Computed values

According to r²SCAN+U, Ba₂CaCr₂F₁₄ (space group P2/c, no. 13) has a site moments (Cr) of 1.58 μB. According to r²SCAN, Co₂Ni (space group Cmcm, no. 63) has a site moments (Co) of 1.94 μB and a site moments (Ni) of 0.77 μB. At the r²SCAN level, Pa4PuO10 (space group R-3m) shows a site moments (Pu) of 4.43 μB. According to r²SCAN, Co₂CrGa (space group P4/mmm, no. 123) has a site moments (Co) of 1.01 μB, a site moments (Cr) of 1.58 μB and a site moments (Ga) of -0.05 μB. According to r²SCAN, Sr₂PdScO₆ (space group P2₁/c, no. 14) has a site moments (Pd) of 0.30 μB. At the r²SCAN+U level, CsCoCrF6 (space group C2/m) shows a site moments (Co) of 2.63 μB. According to r²SCAN+rVV10, K₂BaNpSe₄ (space group P2/m, no. 10) has a site moments (Np) of 3.07 μB. At the r²SCAN level, HfTiCoCu (space group F-43m, no. 216) shows a site moments (Hf) of -0.20 μB, a site moments (Ti) of -0.66 μB, a site moments (Co) of 1.54 μB and a site moments (Cu) of -0.08 μB. According to r²SCAN, Mn₄Ir₇Ge₆ (space group Im-3m, no. 229) has a site moments (Mn) of 4.19 μB and a site moments (Ge) of -0.04 μB. As measured, it has an ordered moment of 4.11 μB (for Mn, 10 K, neutron powder diffraction). According to r²SCAN, CsAmW₂O₈ (space group C2/c, no. 15) has a site moments (Am) of 5.43 μB. At the r²SCAN+U+rVV10 level, Mn₃IBr₇ (space group Cm, no. 8) shows a site moments (I) of -0.07 μB. At the r²SCAN level, Y₅Sc₄Ga₄ (space group I4/m, no. 87) shows a site moments (Sc) of 0.07 μB.